Simulation summary

InIr2Si2 (No. 139) | r2SCAN | volume 16.0 Å³ per atom
B6CaCu6O18Sr2 (No. 5) | r2SCAN+U | volume 12.0 Å³ per atom
O32PbZr15 (No. 1) | r2SCAN | volume 11.9 Å³ per atom
Ca2B5O9Br (Pnn2) | r2SCAN | volume 11.9 Å³ per atom; vs measured: volume = 11.87 Å³/atom (diffraction)